DFT results

Formula	Symmetry	System	Functional	Remark	Result	experimental value
BeSiAsP	I2₁2₁2₁	Al substitutional on Be, optimal growth conditions for forming the defect	r2SCAN with HSE06 band edges	-	energy of defect formation with the Fermi level at the gap centre 0.36 eV	-
AuCa₂N	Cmcm	-	DFT-PBEsol	-	calculated band-gap energy 0.0 eV	-
Be₄SiN₄	P6₃mc	-	DFT-r2SCAN	-	calculated band-gap energy 2.7 eV	-
MnFeB	Ima2	(211) surface	DFT-r2SCAN	-	E_surf 2.4 J/m2	-
Rh3Si4	Pnma	(001) surface, ending in Si over Rh (out of RhSi), half a plane of Rh, Si, Si, Si (out of RhSi), Rh and Si	DFT-r2SCAN	-	workfunction 4.6 eV	-
In₂Cu₂SeS₃	C2	In-on-Cu antisite, optimal growth conditions for forming the defect	r2SCAN with HSE06 band edges	further charges may be stable	formation energy at the VBM for charge state +2 -0.49 eV; formation energy at the VBM for charge state +1 0.56 eV; formation energy at the VBM for charge state 0 1.63 eV	-
BaCrNiAs2	I-4m2	-	DFT-r2SCAN	-	cell volume per atom 21 Å³ per atom	-
MnBaC	P4/nmm	-	r2SCAN+rVV10	-	unscreened intraband plasma energy 2.25 eV; minimum unscreened ħω_p over polarizations 0.78 eV; first (lowest) plasmon energy 9.64 eV; −ε1/ε2 at 633 nm 0.08; solar absorptance of an opaque sample 54 %; visible light transmittance of a 10 nm film 48 %	-
half-Heusler PtScSb	F4̄3m	-	DFT-r2SCAN	-	net magnetic moment μ 0.0 μB/atom	-
La₂LiHO₃	Immm	holes in the valence band	HSE06 + SOC	-	thermoelectric power at 900 K and a carrier density of 1e+18 cm⁻³ 668 uV/K; thermoelectric power at 900 K and a carrier density of 1e+19 cm⁻³ 469 uV/K; thermoelectric power at 900 K and a carrier density of 1e+20 cm⁻³ 271 uV/K; thermoelectric power at 900 K and a carrier density of 1e+21 cm⁻³ 86 uV/K	-
Cs2TeO4	Pnma	-	DFT-r2SCAN	-	calculated smallest direct gap 3.75 eV; calculated band gap in the presence of spin-orbit coupling 3.75 eV	-
AlGaB₃N₅	R3m	(0001) biaxial strain, ε∥ = +1.5%, ε⊥ = 0	DFT-HSE06	-	calculated minimum direct band gap 4.959 eV; total energy per atom referenced to zero strain 7.264 meV per atom; avg. in-plane stress (+ = tension) 9.647 GPa	-
ZnSrAsO	P3̄m1	-	DFT-r2SCAN	-	cell volume per atom 20 Å³ per atom	-
La₅CaN₆	C2/m	-	DFT-r2SCAN	-	density of states at the Fermi energy 0.23 per eV per atom	-
beta-LiVO₅As	-	-	r2SCAN+U	-	hole effective mass along [010] 5.0 mₑ	-
amorphous Ge27Sb18Te55	-	-	r2SCAN+rVV10	a learned potential made the glass	specific heat capacity in the harmonic approximation at 100 K 0.182 J/g·K; specific heat capacity in the harmonic approximation at 150 K 0.202 J/g·K; specific heat capacity in the harmonic approximation at 200 K 0.211 J/g·K; specific heat capacity in the harmonic approximation at 250 K 0.215 J/g·K; specific heat capacity in the harmonic approximation at room temperature 0.218 J/g·K; specific heat capacity in the harmonic approximation at 400 K 0.220 J/g·K	-
EuSe2	I4/mcm	-	DFT-PBE	-	lattice parameter c 7.717 Å	a = 6.396, c = 7.859 Å (tetragonal, single crystal, 273 K, single-crystal X-ray diffraction)
Zn₃Ag₂	R3̄m	-	DFT-PBEsol	-	compression modulus 111 GPa	-
TlCs₂Sb	Imm2	-	r2SCAN+rVV10	-	electron band mass 0.93 mₑ	-
Rh₂RuZr₃	P3̄m1	-	DFT-HSE06	-	calculated band-gap energy 0.0 eV	-
Ni2GeSi	Pmn21	-	DFT-r2SCAN	-	unscreened intraband plasma energy 5.30 eV; minimum unscreened ħω_p over polarizations 4.84 eV; first (lowest) plasmon energy 20.14 eV; solar absorptance of an opaque sample 45 %; visible light transmittance of a 10 nm film 21 %; hyperbolic window width 0.00 eV	-
La₄Te₃	I4̄3d	-	r2SCAN+rVV10	-	5d-projected electron count per La site in the occupied bands 2.4; lanthanum 5d band centre (filled states only, Fermi level at zero) -2.31 eV; 4f-projected electron count per La site in the occupied bands 0.2; lanthanum 4f band centre (filled states only, Fermi level at zero) -2.02 eV; 5s-projected electron count per Te site in the occupied bands 1.5; tellurium 5s band centre (filled states only, Fermi level at zero) -12.24 eV	-
Na3SiSe4	P21/c	P on Se's site, site 4e at 0.48 0.15 0.22, in the growth that favours it most	r2SCAN+rVV10 with HSE06 band edges	-	energy of defect formation with the Fermi level at the gap centre 1.95 eV	-
Ca₂SrNSb	P4/mmm	-	mBEEF	-	calculated band-gap energy 0.7 eV	-